DFT results

antifluorite potassium telluride / PW91 / electron effective mass 0.30 m₀
NaMgAs [P4/nmm], -1% biaxial strain in the (001) plane / PBEsol / electron effective mass 0.11 m₀
MgHg2S3 [I-4m2] / r2SCAN / electron effective mass 0.12 m₀
cubic boron arsenide [F-43m], uniaxial strain ε = +1.5% along [111] / PBEsol / electron effective mass 0.30 m₀
InAl2As2Sb [I-4m2], on the lattice of GaAl2As2Sb / PBEsol / electron effective mass 0.14 m₀
lanthanum gallium iodide (LaGa<sub>2</sub>I<sub>5</sub>) [P2<sub>1</sub>/m] / r2SCAN+rVV10 / electron effective mass 2.98 m₀
K<sub>2</sub>SeS<sub>2</sub> [Cmc2<sub>1</sub>] / PBE+D4 / electron effective mass 0.58 m₀
InB<sub>3</sub>N<sub>4</sub> [P-43m], ε<sub>biax</sub> = +0.75% in the (001) plane / r2SCAN / electron effective mass 0.84 m₀
scandium indium nitride (ScInN<sub>2</sub>) [R-3m] / LDA / electron effective mass 0.71 m₀
lithium tantalum niobium oxide (Li<sub>2</sub>TaNbO<sub>6</sub>) [R-3], external pressure of 8 GPa / PBE / electron effective mass 0.64 m₀
BaHBr [P4/nmm] / r2SCAN+rVV10 / electron effective mass 0.52 m₀
indium scandium nitride (In<sub>2</sub>ScN<sub>3</sub>) [P-3m1] / LDA / electron effective mass 0.17 m₀
PbMg5Se6 [P3m1] / PBE / electron effective mass 0.99 m₀
wurtzite zinc telluride [P6<sub>3</sub>mc], external pressure of 1.5 GPa / LDA (remark: doubtful: the result may have an error that comes from the set-up or the analysis) / electron effective mass 0.13 m₀; vs measured: ZnTe (F-43m) at ambient pressure: electron mass 0.13 m_e
cadmium zinc gallium oxide (CdZnGa<sub>4</sub>O<sub>8</sub>) [F-43m], -3.6% biaxial strain in (110), no Poisson relaxation / PBEsol / electron effective mass 0.25 m₀
GaB<sub>2</sub>N<sub>2</sub>P [P3m1], keeping the AlB<sub>2</sub>N<sub>2</sub>P lattice / PBE / electron effective mass 0.41 m₀
cubic zinc selenide, ε<sub>biax</sub> = +1.5% in the (001) plane / PBEsol / electron effective mass 0.09 m₀; vs measured: unstrained ZnSe (F-43m): electron mass 0.14 m_e (298 K)
B1 sodium chloride, external pressure of 4 GPa / PBEsol / electron effective mass 0.38 m₀
calcium mercury oxide (CaHgO<sub>2</sub>) [R-3m] / r2SCAN / electron effective mass 0.63 m₀
sphalerite (zinc sulphide), uniaxial strain ε = -1% along [110] / PBE+D4+U / electron effective mass 0.20 m₀; vs measured: unstrained ZnS (cubic, F-43m): electron mass 0.34 m_e
tetragonal Na<sub>2</sub>ZnSnS<sub>4</sub> / r2SCAN / electron effective mass 0.38 m₀
magnesium cadmium mercury telluride (MgCdHg<sub>2</sub>Te<sub>4</sub>) [Pc], (2,2) superlattice / PBE / electron effective mass 0.03 m₀
barium calcium antimonide (BaCa<sub>2</sub>Sb<sub>2</sub>) [P-3m1] / LDA / electron effective mass 0.48 m₀
strontium platinum bromide (SrPtBr<sub>6</sub>) [R-3m] / r2SCAN+rVV10 / electron effective mass 0.31 m₀
rock-salt strontium sulfide, uniaxial strain ε = -1% along [001] / PBE (remark: doubtful) / electron effective mass 0.40 m₀
zinc-blende CdTe [F-43m], -1% biaxial strain in the (110) plane / PBE / electron effective mass 0.06 m₀; vs measured: unstrained CdTe (F-43m): electron mass 0.111 m_e
scandium aluminum nitride (ScAlN<sub>2</sub>) [P4/mmm], uniaxial strain ε = +2.4% along [110] / WC / electron effective mass 0.23 m₀
LiGaBr<sub>4</sub> (lithium tetrabromogallate) [P2<sub>1</sub>/c] / r2SCAN+rVV10 / electron effective mass 0.62 m₀
rubidium titanium oxide (Rb<sub>4</sub>TiO<sub>4</sub>) [I-4] / r2SCAN / electron effective mass 0.64 m₀
α-lanthanum disulfide [P2<sub>1</sub>/c] / r2SCAN / electron effective mass 0.45 m₀
rhombohedral indium(III) oxide, ε<sub>biax</sub> = +3.6% in the (0001) plane / LAK / electron effective mass 0.17 m₀; vs measured: unstrained In2O3 (Ia-3): electron mass 0.3 m_e (crystalline)
rock-salt silver chloride [Fm-3m] / r2SCAN / electron effective mass 0.29 m₀; vs measured: electron mass 0.431 m_e (polaron mass, low temperature, cyclotron resonance)